Simulation summary

Task: estimate the PET-MAD-S 1.6 (machine-learned potential) result for NaNCO in R3m, #160.
Answer: average volume per atom 13.9 Å³ per atom
In the lab, it shows a volume of 13.93 Å³/atom (diffraction).

Q: What does r²SCAN+U give for CoMgSr3O6 in R-3c, #167?
A: The net spin moment is 0.00 μB per atom.

Task: estimate the r2SCAN meta-GGA result for Pb3Cs2S4 in R3, #146.
Answer: ρ_calc 4.63 g/cm^3 and cohesive energy of the solid 3.18 eV atom⁻¹

Q: What does r²SCAN+D4 give for NbYN2I2 in P2/c, #13?
A: The ρ_calc is 5.12 g/cm^3.